DFT results

Task: estimate the hybrid DFT (HSE06) result for ZnIn2SnN4 (Pmn21) (carriers: holes).
Answer: m_h* in the lightest direction (HSE06) 1.22 m₀, HSE06-calculated hole mass m_h along the highest-mass direction 1.78 m₀, HSE06 hole DOS mass 1.72 m₀, assured m*_DOS,h (HSE06) 1.72 m₀, hole Fermi surface complexity factor (HSE06) 1.2 and assured hole Fermi surface complexity factor (HSE06) 1.2

Task: estimate the DFT (r2SCAN) result for the Mössbauer hyperfine parameters of 155Gd in CdCoGd₄ (F-43m).
Answer: ⟨δ⟩ relative to the SmPd₃ source 0.09 mm/s

Task: estimate the rVV10 result for In2TeSe (Cm) (+3% uniaxial strain along [010], other dimensions held) (remark: doubtful: it relaxed to a cell whose proportions differ from the given one's by over 8%).
Answer: theoretical direct gap E_g,dir 0.443 eV

Q: What does hybrid DFT (HSE06) give for HgSeSn₄Te₄ (I4mm)?
A: The theoretical energy band gap is 0.0 eV.

Task: estimate the DFT (r2SCAN) result for BeLi₂S₄Si (I-4) (300 K).
Answer: a-axis lattice thermal conductivity 15 W/(m K), LTC along the b-axis 15 W/(m K) and κ_L,c 17 W/(m K)

Q: What does DFT-LDA give for Al₄Cu₂MoNb (C222) (remark: doubtful: it includes the strain energy of another functional's geometry)?
A: The energy relative to the P-4m2 ordering is -2.875 meV atom⁻¹.

Task: estimate the r2SCAN with HSE06 band edges result for N on O's site in La3CoWO6S3 (P63/m) (remark: further charges may be stable).
Answer: no-phonon line energy for electron trapping by the defect in charge state 0 1.48 eV, relaxation energy for electron capture in charge state 0 0.39 eV, average phonon energy ⟨ħω⟩ for electron trapping at a defect of charge 0 35 meV, lower bound on the Huang–Rhys factor S for electron capture in charge state 0 10.9, classical barrier for nonradiative electron capture in the 0 charge state 0.76 eV and PL band maximum ħω_max for radiative capture of a CBM electron in charge state 0 1.09 eV

Task: estimate the DFT (r2SCAN) result for Pt₅RhTi₆ (C2/m).
Answer: elastic tensor component C46 26.8 GPa

Task: estimate the hybrid DFT (HSE06) result for ClF₃Tc (Cmmm).
Answer: theoretical minimum vertical gap between the valence and conduction bands 2.90 eV

Q: What does DFT (r2SCAN) give for Cu₂LaZn₄ (I4/mmm)?
A: The width of the hyperbolic region is 0.00 eV and the avg. Im ε_inter for λ from 800 to 2500 nm is 35.

Q: What does DFT (r2SCAN) give for RbLu2CuSe3S (Cmcm)?
A: The occupied Cu 3d band center relative to the valence band maximum is -1.88 eV, the Se 4p electron count per atom (filled states) is 4.8, the occupied Se 4p band center relative to the valence band maximum is -2.72 eV, the S 3p electron count per atom (filled states) is 4.9 and the occupied S 3p band center relative to the valence band maximum is -3.35 eV.

Task: estimate the r2SCAN+rVV10 result for Pt(001) deposited on SnO₂(101) (remark: this method failed a lab check: a work of adhesion's change between two substrates).
Answer: ideal work of separation 2.06 J/m2, adhesion energy W_ad (capped at twice the metal's surface energy) 2.06 J/m2 and θ_c 100 deg

Q: What does DFT (r2SCAN) give for W3CrB2 (Fmm2)?
A: The volume dependence of the magnetic moment, ∂ln m/∂ln V is 4.91 and the bulk modulus is 297 GPa.

Task: estimate the DFT (r2SCAN) result for As₃SZr₅ (P6₃/mcm).
Answer: E_f -1.3 eV per atom

Task: estimate the DFT (r2SCAN) result for TiC (titanium carbide) (P6/mmm) (lattice parameters set to TiO values).
Answer: mean distance to the closest neighbouring atom 2.107 angstrom and average distance from the C site to its 5 nearest neighbors 2.122 angstrom

Q: What does r2SCAN+U give for CuNi₂O₈P₂ (P2₁/c)?
A: The bulk-to-shear modulus ratio is 1.86, the longitudinal wave velocity is 6.46 km/s, the shear-wave speed c_s is 3.61 km/s, the v_m is 4.02 km/s, the Debye temperature is 541 K and the κ_L,min is 1.6 W/(m K).

Task: estimate the r2SCAN with HSE06 band edges result for N on O's site in Bi3ScO6 (R-3) (site 18f at 0.02 0.17 0.88) (remark: further charges may be stable).
Answer: FWHM at room temperature of the luminescence from electron capture by a centre of charge 0 0.56 eV

Task: estimate the r2SCAN+SOC result for AsBaInO (Pmc2₁) (remark: The undoped crystal's own electrons and holes change the coefficient by 10 μV/K or more up to 10¹⁸ per cm³ at 600 K and up to 10¹⁹ at 900 K, and the second set's often at heavier doping and lower temperature too. Those values hang on the gap, and on giving electrons and holes the same relaxation time. r2SCAN usually makes a gap too narrow. HSE06 gives these bands a gap of 1.08 eV).
Answer: σ/τ at zero doping and T = 600 K 0.0094 ×10¹⁸ per Ω m s and σ/τ at zero doping and T = 900 K 0.14 ×10¹⁸ per Ω m s

When FeCr2S4 (Fd-3m) at ambient pressure is measured, the volume is 17.83 Å³/atom (diffraction).
Q: What does r2SCAN+rVV10 give for FeCr₂S₄ (iron chromium sulfide) (C2/m) (under an applied pressure of 6 GPa)?
A: The atomic volume is 13 Å3/atom.

Task: estimate the r2SCAN+rVV10 shifted to the HSE06 gap result for Au₃KTe₂ (P-3m1).
Answer: theoretical absorption threshold measured from the band-gap energy 0.69 eV, direct absorption onset at α = 10 μm⁻¹ 2.31 eV, direct optical absorption coefficient α at λ = 589 nm 8.8 per μm and theoretical maximum power conversion efficiency of a 0.5 μm thick solar cell from direct absorption 13.4 %

Task: estimate the DFT (r2SCAN) result for YAgHfS4 (Imma) (at 300 K).
Answer: median mean free path of heat-carrying phonons 36 nm, median group velocity v_g of the heat carriers 2.0 km/s and median τ of heat-carrying phonons 18 ps

Q: What does DFT (r2SCAN) give for Ag₂Hf (P6/mmm)?
A: The E_f is 0.0 eV per atom.

Task: estimate the r2SCAN+U result for Br₆GaNa₂Pu (R3).
Answer: onset of opposite-spin states below the top of the valence band 0.23 eV and opposite-spin CBM relative to the overall CBM 1.69 eV

Task: estimate the r2SCAN+rVV10 with HSE06 band edges result for the V_Ba defect in Ba₂BiMgSb (Cmc2₁) (4a site at x = 0, y = 0.03, z = 0, growth conditions giving the lowest defect formation energy).
Answer: formation energy ΔE_f with the Fermi level at the center of the bandgap 1.87 eV

Task: estimate the DFT (r2SCAN) result for InGaO3 (R-3).
Answer: pressure shift rate of the highest-frequency vibrational mode 5.0 cm-1/GPa, Grueneisen coefficient of the highest-lying vibrational mode 1.53, lowest mode Grüneisen parameter γ_i, excluding modes below 50 cm-1 0.67 and bulk modulus of elasticity 200 GPa

Task: estimate the DFT (PBEsol) result for Ag2Sc2S3Se (C2) (-1% biaxial strain in the (001) plane).
Answer: lowest ω_opt(Γ) (< 0 if imaginary) 12.83 cm^-1, average electronic part of the relative permittivity 7.177 and static refractive index n(0) averaged over directions 2.679

Task: estimate the DFT (r2SCAN) result for AlC₃Ta₄ MAX phase (600 K).
Answer: median group velocity of heat-carrying phonons along the direction of highest thermal conductivity 1.6 km/s and median τ_ph (heat carriers, highest-κ direction) 20 ps

Task: estimate the DFT (r2SCAN) result for La₂Mg₄PtRh (Amm2).
Answer: λ at the reflectance dip 660 nm and reflectance at the dip minimum 54 %

Q: What does r2SCAN+rVV10 give for Li₂PuRb₂Se₄ (C2/m)?
A: The density of states effective mass for electrons is 8.5 m₀, the N_C (300 K) is 6.2e+20 cm⁻³, the splitting between the lowest CB and the next like-spin CB is 0.02 eV, the effective mass of a hole (m*_h) is 1.7 m₀, the density of states effective mass of holes is 2.2 m₀ and the N_V (300 K) is 8.1e+19 cm⁻³.

Q: What does r2SCAN+U give for pyrochlore manganese pyroantimonate?
A: The elastic shear modulus is 97 GPa and the Young modulus is 246 GPa.

Task: estimate the r2SCAN+rVV10 result for MgTeO₃·6H₂O (R3).
Answer: density of states effective mass for electrons 5.1 m₀, N_C (300 K) 2.9e+20 cm⁻³, ΔE to next CB 0.08 eV, effective mass of a hole (m*_h) 6.3 m₀, density of states effective mass of holes 20 m₀ and N_V (300 K) 2.3e+21 cm⁻³

Task: estimate the DFT (r2SCAN) result for Al₈HgPt₃ (Pm-3m).
Answer: lowest ω_opt(Γ) (< 0 if imaginary) 92.18 cm^-1